{"compound": "CaSc4Rh5", "space_group": "P4/mmm", "method": "DFT-r2SCAN", "magnetic moment [μB/atom]": 0.00}
{"compound": "1T-vanadium diselenide", "method": "r²SCAN0", "remark": "in its own antiferromagnetic order", "magnetic moment [μB/atom]": 0.00}
{"compound": "CuMg14MnO16", "space_group": "Pmmm", "method": "r²SCAN+U", "magnetic moment [μB/atom]": 0.12}
{"compound": "La3Ag3Au", "space_group": "Imm2", "method": "DFT-r2SCAN", "magnetic moment [μB/atom]": 0.07}
{"compound": "Cs2KBaPb2Po(CO3)2F3", "space_group": "P3m1", "method": "DFT-r2SCAN", "magnetic moment [μB/atom]": 0.00}
{"compound": "Rb3K(O2)4", "space_group": "I-42m", "method": "DFT-r2SCAN", "magnetic moment [μB/atom]": 0.00}
{"compound": "Cu2Sc2O5", "space_group": "Pna2_1", "method": "r²SCAN+U+rVV10", "magnetic moment [μB/atom]": 0.00}
{"compound": "FeAl", "space_group": "Pm-3m", "method": "optB86b-vdW", "magnetic moment [μB/atom]": 0.34}
{"compound": "Au5Ge3F", "space_group": "C2/m", "method": "DFT-r2SCAN", "magnetic moment [μB/atom]": 0.00}
{"compound": "MnIr3", "space_group": "Pmmn", "method": "DFT-r2SCAN", "magnetic moment [μB/atom]": 0.00}
{"compound": "MnCo", "space_group": "Pm-3m", "system": "(110) plane strained biaxially by +2.4%", "method": "DFT-r2SCAN", "magnetic moment [μB/atom]": 2.03}
{"compound": "PrRu2Si2", "space_group": "Fddd", "expt.": "PrRu2Si2 (I4/mmm): saturation moment per atom 0.54 μB (single crystal, magnetization)", "method": "DFT-r2SCAN", "remark": "4f moments left out", "magnetic moment [μB/atom]": 0.00}
{"compound": "Ti6CuGa2", "space_group": "P-62m", "method": "DFT-r2SCAN", "magnetic moment [μB/atom]": 0.00}
{"compound": "CsBaNpO4", "space_group": "I4mm", "method": "DFT-r2SCAN", "magnetic moment [μB/atom]": 0.29}
{"compound": "Si5As3H", "space_group": "P-3m1", "method": "DFT-r2SCAN", "magnetic moment [μB/atom]": 0.00}
{"compound": "Sc2AlCrS6", "space_group": "R3", "method": "DFT-r2SCAN", "magnetic moment [μB/atom]": 0.30}
{"compound": "TaNb2SnC2", "space_group": "P6_3/mmc", "method": "DFT-r2SCAN", "magnetic moment [μB/atom]": 0.00}
{"compound": "Ag2MgSiSe3S", "space_group": "Cm", "method": "DFT-r2SCAN", "magnetic moment [μB/atom]": 0.00}
{"compound": "Ra2YWO6", "space_group": "R-3m", "method": "r²SCAN+U", "magnetic moment [μB/atom]": 0.00}
{"compound": "PtP2S6", "space_group": "C2/m", "method": "rev-vdW-DF2", "magnetic moment [μB/atom]": 0.00}
{"compound": "K2Zr6O4N5", "space_group": "C2/m", "method": "DFT-r2SCAN", "magnetic moment [μB/atom]": 0.00}
{"compound": "MgCdSi", "space_group": "P2/m", "method": "DFT-r2SCAN", "magnetic moment [μB/atom]": 0.00}
{"compound": "FeCr2O4", "space_group": "I41/amd", "expt.": "FeCr2O4 (phase not stated): saturation moment per atom 0.12 μB (4.2 K, measured at 10 kOe)", "method": "r²SCAN+U", "magnetic moment [μB/atom]": 0.29}
{"compound": "Sr2ErPt4Al3", "space_group": "P-4m2", "method": "DFT-PBEsol", "magnetic moment [μB/atom]": 0.26}